* delafossite YCuO2 (R-3m): r2SCAN isotropic average of the static dielectric tensor 10.2, average polar phonon energy 55 meV, ⟨ħω_ph⟩ 38 meV
* orthorhombic ZnGeN2: r2SCAN isotropic average of the static dielectric tensor 10.0, average polar phonon energy 85 meV, ⟨ħω_ph⟩ 52 meV
* spinel ZnGa2O4 (Fd-3m): r2SCAN isotropic average of the static dielectric tensor 10.2, average polar phonon energy 79 meV, ⟨ħω_ph⟩ 47 meV; vs expt.: static permittivity = 10.5 (microwave Hakki-Coleman resonator)
* CuAl3As2Se2 (P-4m2): r2SCAN isotropic average of the static dielectric tensor 9.6, average polar phonon energy 43 meV, ⟨ħω_ph⟩ 26 meV